RbNa2Sc3Se6 (Cm) by DFT-HSE06 (remark: without LO-TO splitting) → highest optical phonon frequency at Γ 295 cm⁻¹
Sr2CaV2O8 (R-3m) by DFT-r2SCAN (remark: has imaginary modes; without LO-TO splitting) → highest optical phonon frequency at Γ 941 cm⁻¹
Nb2CoSi2 (C2/m) by MACE-MPA-0 (machine-learned potential) (remark: without LO-TO splitting) → highest optical phonon frequency at Γ 468 cm⁻¹
ordered Ga0.8Al0.2Sb (R3m) by r²SCAN+rVV10 (remark: without LO-TO splitting) → highest optical phonon frequency at Γ 329 cm⁻¹
NiSn6Bi (C2/m) by SevenNet-l3i5 (machine-learned potential) (remark: without LO-TO splitting) → highest optical phonon frequency at Γ 218 cm⁻¹
CsHf2(PO4)3 (R-3c) by DFT-r2SCAN (remark: without LO-TO splitting) → highest optical phonon frequency at Γ 1227 cm⁻¹
sphalerite (zinc sulfide) by DFT-PBEsol (remark: without LO-TO splitting) → highest optical phonon frequency at Γ 280 cm⁻¹ [experiment: highest zone-centre phonon 278 cm⁻¹ (at 16 K, by Raman scattering)]
InAl3P2Sb2 (Cm), on the lattice of GaAl3P2Sb2 by PET-OMat-S (machine-learned potential) (remark: without LO-TO splitting) → highest optical phonon frequency at Γ 443 cm⁻¹
Zn4SSe2Te (I-42m) by PET-MAD-S 1.6+D3(BJ) (machine-learned potential) (remark: without LO-TO splitting) → highest optical phonon frequency at Γ 297 cm⁻¹
CsAgBr2 (P4/nmm) by DFT-r2SCAN (remark: without LO-TO splitting) → highest optical phonon frequency at Γ 157 cm⁻¹
TlMgYCl6 (P312) by vdW-DF2 (remark: without LO-TO splitting) → highest optical phonon frequency at Γ 267 cm⁻¹
NaBrF2 (P63/mmc), -0.5% uniaxial strain along [0001] by DFT-PBEsol (remark: without LO-TO splitting) → highest optical phonon frequency at Γ 522 cm⁻¹
Rb2LiScF6 (Fm-3m) by N12 (remark: without LO-TO splitting) → highest optical phonon frequency at Γ 497 cm⁻¹
ZrTiV3Co (R3m) by PET-OMat-S (machine-learned potential) (remark: without LO-TO splitting) → highest optical phonon frequency at Γ 332 cm⁻¹
CdSnSeTe, freestanding sheet, -1% biaxial strain in its plane by PET-OMat-S (machine-learned potential) (remark: without LO-TO splitting) → highest optical phonon frequency at Γ 164 cm⁻¹
CsIO3 (R3m) by DFT-r2SCAN (remark: without LO-TO splitting) → highest optical phonon frequency at Γ 767 cm⁻¹